Calculations on cubic actinium nitride in Fm-3m, cubic with r²SCAN yield an enthalpy of formation of -1.3 eV per atom.
With a calculation of effective masses (r2SCAN on HSE06's structure, without spin-orbit coupling), we obtain for rhombohedral MgCdSn2O6 in R3, rhombohedral a ⟨mh*⟩ of 3.83 m_0, a conduction-band density of states effective mass of 0.26 m_0, a minimum directional electron effective mass of 0.26 m_0, a largest principal value of the conduction-band effective mass tensor of 0.26 m_0, an interband spacing to the next-higher band at the electron band edge of 3.97 eV and a DOS effective mass md* for holes of 6.33 m_0.
Calculations on orthorhombic Ca2Rh3Si5 in Ibam, orthorhombic with r²SCAN yield a mass density of 5.35 g/cc, a formation energy ΔEcp relative to the most competing phases of 8 meV per atom, a cohesive energy of 5.22 eV per atom and a total DOS at the Fermi energy of 0.31 per eV per atom.
Calculations on tetragonal LaRhSi in P4/nmm, tetragonal with r²SCAN yield a mass density of 6.77 g/cc, a formation energy ΔEcp relative to the most competing phases of 52 meV per atom, a cohesive energy of 5.68 eV per atom and a total DOS at the Fermi energy of 0.17 per eV per atom.
With r2SCAN+rVV10, we obtain for YSiCl in Cmcm a cell volume per atom of 25 Å³/atom.
With the RPA on formation and cohesion (on PBEsol's orbitals), we obtain for hexagonal LaAu2 in P6/mmm, hexagonal a ΔEf^RPA of -0.76 eV per atom.
With r²SCAN, we obtain for β-lithium aluminium hydride a cell volume per atom of 9 Å³/atom. As measured, LiAlH4 (P21/c) has a volume of 11.47 Å³/atom (diffraction).
With r²SCAN, we obtain for rhombohedral calcium indium sulfide in R-3m, rhombohedral a net magnetic moment μ of 0.0 μ_B/atom.
With GGA-PBEsol, we obtain for BaBe2N2 in I4/mcm (on the lattice of SrBe2N2) an average nearest-neighbor distance of 1.871 Å and a ⟨dNN⟩ (Ba site, 16-fold coordination) of 2.844 Å.
With HSE, we obtain for LaScOSe2 in Pnma a computed electronic band gap of 2.0 eV.
With VASP (PBE+U), we obtain for Na–O in GaN an energy level above the valence-band maximum (VBM) of 1.147 eV, a peak temperature in deep level transient spectroscopy of 550 K, a photoluminescence energy of 1.73 eV and an electron radiative capture coefficient of 0.145 10⁻¹³ cm³/s.
Calculations on cubic K4ClF3 in Pm-3m, cubic with GGA-PBEsol yield a bulk elastic modulus of 27 GPa.
With HSE, we obtain for MgAl2H8 in P2 a computed electronic band gap of 4.7 eV.
Calculations on elpasolite Cs2NaLuF6 with HSE yield a computed direct band gap of 8.85 eV and a mass density of 5.15 g/cc.
With HSE, we obtain for rhombohedral strontium hexafluorosilicate in R-3, rhombohedral a computed direct band gap of 10.10 eV.
With r²SCAN, we obtain for Na2ZnP2O7 in P42/mnm a mass density of 3.11 g/cc, a formation energy ΔEcp relative to the most competing phases of 9 meV per atom and a cohesive energy of 4.86 eV per atom.